CuTlO [I-4m2, No. 119] was studied in r2SCAN+U, harmonic, where its lowest optical phonon at Γ (negative if imaginary) by r2SCAN+U equals 9 cm⁻¹, its highest phonon at Γ without the LO shift by r2SCAN+U equals 554 cm⁻¹, its lowest phonon among the waves that double the cell (negative if imaginary) by r2SCAN+U equals -6 cm⁻¹ and its top of the phonon spectrum by r2SCAN+U equals 575 cm⁻¹.
When MnTiO3 (R-3) is measured, the highest zone-centre phonon is 684 cm⁻¹ (ilmenite, ceramic, 300 K, Raman spectroscopy). ilmenite-type manganese metatitanate was studied in harmonic phonons (r2SCAN+U, with PBEsol+U's Born charges), where its lowest optical phonon at Γ (negative if imaginary) by r2SCAN+U equals 164 cm⁻¹, its highest phonon at Γ without the LO shift by r2SCAN+U equals 676 cm⁻¹, its lowest phonon among the waves that double the cell (negative if imaginary) by r2SCAN+U equals 105 cm⁻¹, its most imaginary phonon (negative, or 0 if there is none) by r2SCAN+U equals 0 cm⁻¹, its top of the phonon spectrum by r2SCAN+U equals 734 cm⁻¹ and its mean phonon frequency by r2SCAN+U equals 359 cm⁻¹.